Computed values

With r²SCAN+SOC, we obtain for trigonal CuAsS (#164) ((10-10) in-plane biaxial strain of -1.6%) a mean atomic volume of 18.9 A^3/atom. Experiment gives unstrained CuAsS (Pnma) a volume of 19.37 Å³/atom (diffraction).

With r²SCAN shifted to the HSE06 gap, we obtain for orthorhombic AlYO3 (#26) an a-axis refractive index at 589 nm of 1.91, a real part of the refractive index for E ∥ b at 589 nm of 1.88 and an index of refraction along c at a wavelength of 589 nm of 1.89. In experiments on AlYO3 (Pnma), the refractive index is 1.938 (at 589 nm). In experiments on AlYO3 (perovskite), the refractive index is 1.94 (emission peak 347 nm).

Calculations on monoclinic Ge3S2Cl2 (#12) with r²SCAN+rVV10 yield a formation energy relative to the convex hull of 75 meV/atom, an energy of cohesion of 3.50 eV atom⁻¹ and a density of 3.68 g/cm^3.

Calculations on NbNi3P3 (Pbam) with r²SCAN+rVV10 yield a density of 6.63 g/cm^3, an E_compound − E_competing phases of -10 meV/atom, an energy of cohesion of 5.31 eV atom⁻¹ and a total DOS at the Fermi energy of 0.40 per eV per atom.

Calculations on Sn on Ba's site in Ba13Sn8Si6As22 (I-42m) (site 16j at 0.13 0.37 0.58, in the growth that favours it most) with r²SCAN+rVV10 with HSE06 band edges (remark: further charges may be stable) yield a formation energy ΔE_f with the Fermi level at the center of the bandgap of 0.62 eV.

Calculations on a (100)-oriented surface of tetragonal Bi2SnBa2 (#127) (8.4 Å thick) with MGGAC yield an electron work function of 2.49 eV.

Calculations on monoclinic TaYbO4 (#15) with DFT (r2SCAN) (remark: without LO-TO splitting) yield an ω_max(Γ) of 816 cm-1.

Calculations on stibivanite (VSb2O5) (#15) (T = 600 K) with r²SCAN+U yield a phonon frequency below which 50% of the heat is carried of 47 cm-1 and a phonon frequency below which 90% of the heat is carried of 369 cm-1.

Calculations on orthorhombic AlPt2 (#51) with DFT (r2SCAN) yield an orbital-resolved DOS at E_F for Pt 5d (eV⁻¹ per Pt atom) of 0.19 and an orbital-resolved DOS at E_F for Al 3p (eV⁻¹ per Al atom) of 0.070.

With r²SCAN+rVV10, we obtain for orthorhombic BiYb2BaNa3Sb2 (#38) a mean atomic volume of 30.3 A^3/atom.

With DFT (r2SCAN), we obtain for orthorhombic Ga3Ni (#62) a Bader volume averaged over Ni sites of 13.6 Å^3 and a Bader volume averaged over Ga sites of 15.0 Å^3.

Calculations on CaLa2MnO6 (R-3) with hybrid DFT (HSE06) yield a largest magnitude of the magnetisation integrated over one Mn-centred atomic sphere of 2.63 μ_B.

With hybrid DFT (HSE06), we obtain for Cs2CaGeCl6 (Fm-3m) a calculated minimum direct energy gap of 4.71 eV and a calculated E_g (with SOC) of 4.69 eV.

Calculations on hexagonal V5P3N (#193) with DFT (r2SCAN) yield a Bader volume averaged over V sites of 8.9 Å^3, a Bader volume averaged over P sites of 16.4 Å^3 and a Bader volume averaged over N sites of 8.9 Å^3.

Calculations on orthorhombic RbHS (#63) (under 4.5 GPa) with DFT (r2SCAN) yield a calculated band-gap energy of 3.46 eV.

With r²SCAN with HSE06 band edges, we obtain for F on O's site in BaMoO4 (P21/m) (site 2e at 0.36 0.25 0.01) (remark: further charges may be stable) a ZPL (h⁺ capture at q = 0) of 4.04 eV, a reorganisation energy λ for hole capture by a centre of charge 0 of 1.15 eV, an average phonon energy for hole capture in charge state 0 of 71 meV, a classical NMP hole-capture barrier (initial charge state 0) of 1.81 eV, a luminescence band maximum for radiative capture of a hole by the defect with charge 0 of 2.89 eV and a FWHM at 300 K of the luminescence from hole capture by a centre of charge 0 of 0.72 eV.